First-principles data

Formula	Space group	System	Theory	Remark	Result	measured
Na6PoO5	I4mm	-	r²SCAN	-	energy of formation -1.43 eV per atom	-
BaAl2S2Se2	Cccm	-	PBEsol0	-	calculated band gap 5.02 eV	-
FLa3N4Si	Pnma	positive charge carriers (holes)	r2SCAN + spin-orbit coupling	-	Seebeck coefficient at 300 K (doping 1e+18 per cm³) 661 μV/K; Seebeck coefficient at 300 K (doping 1e+19 per cm³) 462 μV/K; Seebeck coefficient at 300 K (doping 1e+20 per cm³) 265 μV/K; Seebeck coefficient at 300 K (doping 1e+21 per cm³) 79 μV/K	-
DyIn5Rh	P4/mmm	-	r²SCAN	-	volume 22.7 Å³ per atom	-
Ag3In	I4/mmm	[001] axis strained uniaxially by +1.6%	r²SCAN	-	lattice constant a 4.181 Å; lattice constant c 8.422 Å; density 9.887 g/cm³; mean distance to the nearest neighbour 2.957 Å; shortest distance from In to its first shell of neighbours 2.957 Å; longest distance from In to its first shell of neighbours 2.967 Å	-
F6GaIn2Na	Fm-3m	-	MS1	-	energy of formation -2.24 eV per atom	-
paradamite (AsHO5Zn2)	-	-	HSE06	-	calculated least direct gap 4.59 eV; calculated band gap with spin-orbit coupling 4.51 eV	-
F2HfO6P2	P-3m1	conduction-band electrons	HSE06 + spin-orbit coupling	-	highest power factor over relaxation time (300 K) 8.0 ×10¹⁰ W/(m K² s); highest power factor over relaxation time (600 K) 17 ×10¹⁰ W/(m K² s); highest power factor over relaxation time (900 K) 25 ×10¹⁰ W/(m K² s)	-
CCr2Rh2	R-3m	-	r²SCAN	-	log moment slope with log volume 4.64; hydrostatic bulk modulus 231 GPa	-
2H-S2W	P63/mmc	nitrogen in an interstitial position	HSE06	-	transition level above valence band (0/-1) 0.76 eV; transition level below conduction band (0/-1) 0.82 eV	-
C2K2MgO6	R-3m	-	r²SCAN	-	electron mass (in the ab plane) 1.1 m_e; electron mass (along c) 1.4 m_e	-
AlGa3O6	R-3	-	GW (G0W0 from r2SCAN)	-	calculated least direct gap 6.25 eV; quasiparticle weight at valence top 0.80; quasiparticle weight at conduction bottom 0.85; calculated band gap with spin-orbit coupling 6.09 eV; calculated least direct gap with spin-orbit coupling 6.25 eV	Al0.5Ga1.5O3 (alloy, monoclinic beta, C2/m): band gap = 5.15 eV (film, XPS energy loss onset)
Al39Sc2Ti19	Pmmm	-	r²SCAN	-	density 3.55 g/cm³; energy above competing phases 29 meV/atom; cohesive energy 4.40 eV/atom; states at Fermi level 0.39 per eV per atom	-
AlIrMgZr (110) surface	F-43m	11.3 Å thick layer	PBEsol	-	surface energy 1.76 J/m²	-
GaO6PdTe	C2/c	absolute temperature 300 K	r²SCAN	-	lattice thermal conductivity 13 W/(m K); isotopically pure lattice thermal conductivity 13 W/(m K); lattice thermal conductivity in 100 nm grains 7.6 W/(m K); lattice thermal diffusivity 4.6 mm²/s; isochoric heat capacity 2.78 MJ/(m³ K); heat capacity weighted anharmonic linewidth percent of frequency 1.1	-
Ba2Au4AlGe3	P-4m2	-	r²SCAN	-	electrons per atom (filled shells, Ge 4s) 1.7; band centre from the Fermi level (filled shells, Ge 4s) -8.37 eV; electrons per atom (filled shells, Ge 4p) 3.2; band centre from the Fermi level (filled shells, Ge 4p) -2.96 eV	-
La2CrO5	Pnma	-	r2SCAN+U	-	mean electron mass 17.00 electron masses	-
Ag2Cl4Ni	Cmmm	-	r2SCAN+U	-	mean Bader basin volume (Ag) 19.9 Å³; mean Bader basin volume (Ni) 10.4 Å³; mean Bader basin volume (Cl) 25.4 Å³	-
rutile GeO2	-	hydrogen in an interstitial position complexed with an aluminum atom occupying a germanium lattice site	PBE0	-	binding energy (positive if they attract) (Al_Ge(-1) + H_i(+1) → Al_Ge–H_i(0)) 0.57 eV	-
ScPd/SiGe(100) Schottky contact	-	-	r2SCAN with HSE06 band edges	this method failed its lab check	electron barrier 0.27 eV; hole barrier 0.77 eV	-
Mg2NiO3	Immm	absolute temperature 600 K	r2SCAN+U	-	lattice thermal conductivity (a) 16 W/(m K); lattice thermal conductivity (b) 14 W/(m K); lattice thermal conductivity (c) 13 W/(m K)	-
Cu3K2O12Se4	P-1	-	r2SCAN+U	-	calculated least direct gap 2.06 eV	-
Sn5Y	Cmmm	-	r²SCAN	-	energy of formation -0.16 eV per atom	-
BaZnOTe	P63mc	electrons	HSE06 + spin-orbit coupling	-	highest power factor over relaxation time (with a coefficient of at least 100 microvolt per K, 300 K) 5.6 ×10¹⁰ W/(m K² s); highest power factor over relaxation time (with a coefficient of at least 100 microvolt per K, 600 K) 34 ×10¹⁰ W/(m K² s)	-